{"formula": "lanthanum scandate (100) covered by LaZn5(10-10)", "xc": "r²SCAN+rVV10", "remark": "this method failed a lab check: work of separation", "work of separation [J/m²]": 1.80}
{"formula": "ZrSm2Rb2Se6", "sg": "#12", "xc": "r²SCAN+rVV10", "electron mass (along b) [m_e]": 0.41, "electron mass (at 6° from the normal to the bc plane) [m_e]": 0.83, "electron mass (at 6° from c) [m_e]": 1.8}
{"formula": "Y4Rh2Ir", "sg": "R-3m", "xc": "r²SCAN", "electrons per atom (filled shells, Y 4d)": 2.0, "band centre from the Fermi level (filled shells, Y 4d) [eV]": -2.16, "electrons per atom (filled shells, Rh 4d)": 8.4, "band centre from the Fermi level (filled shells, Rh 4d) [eV]": -2.36, "electrons per atom (filled shells, Ir 5d)": 8.1, "band centre from the Fermi level (filled shells, Ir 5d) [eV]": -2.51}
{"formula": "NdRbTe4", "sg": "#125", "case": "calculated at 300 K", "xc": "r²SCAN+rVV10", "median speed (heat carriers along the best direction) [km/s]": 1.4, "median lifetime (heat carriers along the best direction) [ps]": 10}
{"formula": "Co8MoWNb2", "sg": "#156", "xc": "SevenNet-l3i5 (machine-learned potential)", "elastic constant C44 [GPa]": 60.87, "Poisson's ratio (Hill average)": 0.357, "longitudinal speed of sound in a polycrystal [km/s]": 5.769, "transverse speed of sound in a polycrystal [km/s]": 2.718, "elastic Debye temperature [K]": 392.7}
{"formula": "RuAgNaCl6", "sg": "#149", "xc": "HSE", "remark": "doubtful: the run may have ended in a false, metastable or unconverged electronic or spin state", "theoretical band gap [eV]": 0.00}
{"formula": "dihafnium sulfide", "sg": "#194", "xc": "HSE", "density of states within about 0.2 eV of the Fermi level [states/eV per atom]": 0.282}
{"formula": "cubic Hf3N4", "sg": "I-43d", "xc": "HSE", "theoretical band gap [eV]": 1.95, "experiment": "band gap 1.8 eV (at an unstated temperature, by x-ray absorption and emission)"}
{"formula": "Sc2SeS2", "sg": "#71", "case": "V_S", "xc": "DD-RSH-CAM", "remark": "further charges may be stable", "transition level above valence band (+2/+1) [eV]": 1.86, "transition level below conduction band (+2/+1) [eV]": 0.59, "transition level above valence band (+1/0) [eV]": 2.29, "transition level below conduction band (+1/0) [eV]": 0.17}
{"formula": "SnY3Li3S8", "sg": "#166", "xc": "r²SCAN", "energy above hull [meV/atom]": 14, "cohesive energy [eV/atom]": 4.72, "density [g/cm³]": 3.42, "formation energy with spin-orbit coupling [eV/atom]": -1.782}
{"formula": "Zn6Au3Rh", "sg": "#11", "xc": "r²SCAN", "formation energy [eV per atom]": -0.25}
{"formula": "ScCuF5", "sg": "#15", "xc": "HSE", "sizes of the largest moments within atomic spheres (Cu) [μB]": 0.83}
{"formula": "ZnMgSe2", "sg": "#33", "case": "Mg_i, under the most favorable growth conditions for the defect", "xc": "r²SCAN+rVV10 with HSE06 band edges", "remark": "further charges may be stable", "formation energy with Fermi level at valence band top (charge +2) [eV]": -1.55}
{"formula": "Bi6Sc5Ca", "sg": "#12", "xc": "r²SCAN+rVV10", "resistivity times mean free path along worst axis [×10⁻¹⁶ Ω m²]": 42.4}
{"formula": "AlAcNa2H8", "sg": "#10", "xc": "r²SCAN", "electron effective mass [electron masses]": 0.54}
{"formula": "Zn5MgS2Se4", "sg": "#8", "xc": "GGA-PBEsol", "electron effective mass [electron masses]": 0.13}